Compound	Symmetry	System	Theory	Remark	Result	measured
orthorhombic Mg5Zn2In	Fmmm	Cd-on-In substitution (Cd_In), 1 out of 4	r2SCAN	-	near-Fermi-level density of states (DOS, window half-width ≈ 0.4 eV) 0.343 states/eV per atom	-
orthorhombic NbMo2C2N	Amm2	-	PET-OMat-S (machine-learned potential)	without LO-TO splitting	maximum zone-center phonon frequency (no LO-TO splitting) 638 1/cm	-
monoclinic Fr2Zn3F8	C2/m	-	r2SCAN	-	conduction-band density-of-states effective mass 0.44 m0; effective DOS Nc (T = 300 K) 7.4e+18 cm^-3; energy distance from the lowest conduction band to the next 2.23 eV; effective mass of holes 8.4 m0; hole density-of-states effective mass 9.2 m0; valence band effective density of states Nv at room temperature 7e+20 cm^-3	-
triclinic YMg5Al9C10	P1	-	HSE06	-	computed smallest valence-to-conduction band separation at the same k-point 2.20 eV; computed band gap in the presence of spin-orbit coupling 2.17 eV; density 3.22 g/cc; energy above the lowest-energy combination of other phases 50 meV per atom	-
trigonal Sc4C2F3	P-3m1	-	r²SCAN+rVV10	-	mean atomic volume 12.9 Å³/atom	-
monoclinic Sr5W3O14	Cc	-	r2SCAN	-	energy above the ground-state hull 68 meV per atom; energy of cohesion 6.18 eV/atom; density 6.39 g/cc; formation energy with SOC -2.873 eV/atom	-
tetragonal Cs2HgO2	I4/mmm	-	r²SCAN+rVV10	-	shear elastic modulus 10.0 GPa; tensile modulus 26.8 GPa; Poisson ratio (ν) 0.34; density 6.04 g/cc; bulk modulus of elasticity 27.2 GPa; universal anisotropy 1.2	-
La3SbO7	Cmcm	(100) surface, ending in La over 3 O, from the bulk band edges	r2SCAN	-	surface ionization potential (IP) 3.04 eV	-
RbLaS2(10-14)/Ca3PN(110)	-	-	r²SCAN+rVV10	-	work of separation (WoS) 0.544 J/m²; d_min (film–substrate) 2.78 Å; interface dipole Δ 0.0827 eV	-
monoclinic GeTaSe4	C2/m	-	r²SCAN+rVV10	-	EFG tensor eigenvalue Vzz for Ge 5.12 ×10²¹ V/m²; EFG asymmetry (Ge) 0.07; absolute value of eQV_zz/h at the germanium nucleus 24.3 MHz; highest Ge NQR frequency 4.04 MHz; EFG tensor eigenvalue Vzz for Ta 9.70 ×10²¹ V/m²; EFG asymmetry (Ta) 0.18	-
monoclinic C12H16Cs2N12O16Zn	C2/m	-	r²SCAN+rVV10 shifted to the HSE06 gap	-	lowest photon energy with direct absorption coefficient α_dir ≥ 1 μm⁻¹ 6.38 eV; computed blueshift of the absorption onset from the bandgap 0.21 eV; lowest photon energy with direct absorption coefficient α_dir ≥ 10 μm⁻¹ 6.53 eV; α at 589 nm (direct transitions only) 0.00 per μm; ideal PCE at 0.5 μm absorber thickness (direct transitions only) 0.0 %	-
delafossite PdCoO2	-	[1-100], [0001] shear strain component = +3%	r2SCAN	-	avg. NN distance rNN 1.918 Å; shortest Co nearest-neighbour distance 1.890 Å; maximum distance from Co to its first-shell neighbors 1.897 Å	-
orthorhombic AgC6F5 (pentafluorophenylsilver)	Cmcm	-	r²SCAN+rVV10	-	elastic tensor component C11 28.6 GPa; elastic tensor component C12 15.9 GPa; elastic tensor component C13 11.8 GPa; elastic tensor component C22 39.9 GPa; elastic tensor component C23 9.0 GPa; elastic tensor component C33 42.9 GPa	-
rhombohedral Ba2RhIr	R3m	-	r²SCAN+rVV10	-	formation enthalpy -0.20 eV/atom	-
rhombohedral Ca2Pd3Ge	R-3m	-	r2SCAN	-	ρ(300 K) 13.0 μΩ cm	-
CsSCN	Pnma	-	r²SCAN+rVV10	-	EFG tensor eigenvalue Vzz for N -4.68 ×10²¹ V/m²; EFG asymmetry (N) 0.05; absolute value of eQV_zz/h at the nitrogen nucleus 2.31 MHz; highest N NQR frequency 1.76 MHz; EFG tensor eigenvalue Vzz for S 21.2 ×10²¹ V/m²; EFG asymmetry (S) 0.07	-
monoclinic Li3NbO4 (lithium orthoniobate)	P2/c	N-on-O substitution (N_O), Wyckoff position 4g (0.27, 0.39, 0.5)	r²SCAN with HSE06 band edges	further charges may be stable	unpaired electron number in the q = +3 state 0.00; unpaired electron number in the q = +2 state 1; unpaired electron number in the q = 0 state 1; unpaired electron number in the q = -1 state 0.00	-
rhombohedral SrY3(BO3)4	R32	-	r2SCAN	-	ρλ along the worst axis 95.4 ×10⁻¹⁶ Ω m²; current spin polarization -100 %	-
cubic CdZn3S4	P-43m	(100) facet	r²SCAN+rVV10	-	surface energy σ 0.84 J/m²	-
celestine (strontium sulfate)	-	electrons as charge carriers	HSE06 + spin-orbit coupling	-	maximum S²σ/τ at room temperature 2.9 ×10¹⁰ W/(m K² s); maximum S²σ/τ at 600 K 7.9 ×10¹⁰ W/(m K² s); maximum S²σ/τ at 900 K 14 ×10¹⁰ W/(m K² s)	-
YCo	R-3m	-	r²SCAN+rVV10	-	unscreened Drude plasma frequency ħω_p 2.92 eV; lowest of the three principal unscreened plasma energies 1.22 eV; energy of the lowest-lying plasmon 12.57 eV; solar absorptance at zero transmittance 46 %; visible light transmittance of a 10 nm film 25 %; energy width ΔE of the hyperbolic window 0.00 eV	-
triclinic MgNb4VO12	P1	-	r²SCAN+U	-	energy above the ground-state hull 76 meV per atom; density 4.82 g/cc	-
tetragonal SrAg3In4	P4/mmm	-	r2SCAN	-	spectral reflectance R(λ) at 450 nm 70 %; spectral reflectance R(λ) at 550 nm 70 %; spectral reflectance R(λ) at 633 nm 71 %; spectral reflectance R(λ) at 650 nm 74 %	-
orthorhombic Mn2InGa2	Cmmm	-	AM05	not the ground state; doubtful: it includes the strain energy of another functional's geometry	formation enthalpy 0.12 eV/atom	-
rhombohedral MgPt3(SO4)6	R3	-	r2SCAN	-	valence band effective density of states Nv at room temperature 1.4e+21 cm^-3; valence-band separation Ev1 − Ev2 within the VBM spin channel 0.00 eV; energy spacing ΔE between the α- and β-spin valence-band tops 0.69 eV	-
orthorhombic Cu2SnTe3	Imm2	P = 1.5 GPa	PBEsol	-	lowest zone-centre optic mode frequency (negative when imaginary) 42.76 1/cm	-
EuCu5	P6/mmm	-	r2SCAN	-	net magnetic moment μ 1.21 μ_B/atom	saturation moment per atom = 1.167 μB (single crystal, 2 K, saturation magnetisation)
trigonal Cs3K2YF9	P-3m1	-	r2SCAN	-	plasma frequency ωp 0.38 eV; vF,rms 0.45 ×10⁵ m/s; ρ·λ 200 ×10⁻¹⁶ Ω m²; minimum plasma energy ħω_p 0.10 eV; maximum plasma energy ħω_p 0.46 eV; resistivity scaling figure of merit ρλ for the best axis 140 ×10⁻¹⁶ Ω m²	-
hexagonal LaRh3Pt2	P6/mmm	-	r2SCAN	-	EFG tensor eigenvalue Vzz for La 12.5 ×10²¹ V/m²; EFG asymmetry (La) 0.00; absolute value of eQV_zz/h at the lanthanum nucleus 62.2 MHz; highest La NQR frequency 13.3 MHz	-
monoclinic Be2Ge3O8	P2/m	temperature: 300	Boltzmann equation in PET-MAD, on a structure that the potential relaxed and DFT didn't	-	orientationally averaged κph at room temperature from the BTE with MLIP force constants 27.13 W/m-K; lattice contribution to the thermal conductivity at room temperature, maximum over all directions (Boltzmann transport, machine-learnt potential) 42.08 W/m-K; Boltzmann-transport lattice thermal conductivity κl along the poorest-conducting direction at room temperature from a machine-learned force field 16.68 W/m-K; max/min LTC anisotropy at room temperature (MLIP-BTE) 2.52; mean phonon thermal conductivity κph at room temperature for isotopically pure material (Boltzmann transport, machine-learned force field) 28.31 W/m-K; MLIP-predicted mean relative line width of the phonon modes at room temperature from the Peierls-Boltzmann equation 1.00 %	-
NiUS3	Pnma	-	r2SCAN	-	elastic tensor component C44 45.2 GPa; elastic tensor component C55 51.6 GPa; elastic tensor component C66 44.7 GPa	-
monoclinic LaCe2YS4	P2/m	-	r2SCAN	-	mean atomic volume 23.9 Å³/atom	-